Calculated properties

In₂CuAgSe₄ (#82)
functional: DFT-HSE06
calculated least direct gap: 0.80 eV
calculated band gap with spin-orbit coupling: 0.72 eV
measured: In2CuAgSe4 (alloy, I-42d): band gap 1.14 eV (film, optical absorption), band gap 1.09 eV (film, 300 K, optical transmission)

cubic cadmium selenide (#216)
functional: DFT-HSE06
calculated least direct gap: 1.52 eV
calculated band gap with spin-orbit coupling: 1.39 eV
calculated least direct gap with spin-orbit coupling: 1.39 eV
measured: band gap 1.67 eV (zincblende), band gap 1.7 eV (sphalerite, 300 K, direct)

Ta₂YK₃O₈ (#164)
functional: DFT-HSE06
calculated least direct gap: 5.93 eV
calculated band gap with spin-orbit coupling: 5.86 eV
calculated least direct gap with spin-orbit coupling: 5.89 eV

RbCs₂AsO₄ (#44)
functional: DFT-HSE06
calculated least direct gap: 4.74 eV
calculated band gap with spin-orbit coupling: 4.73 eV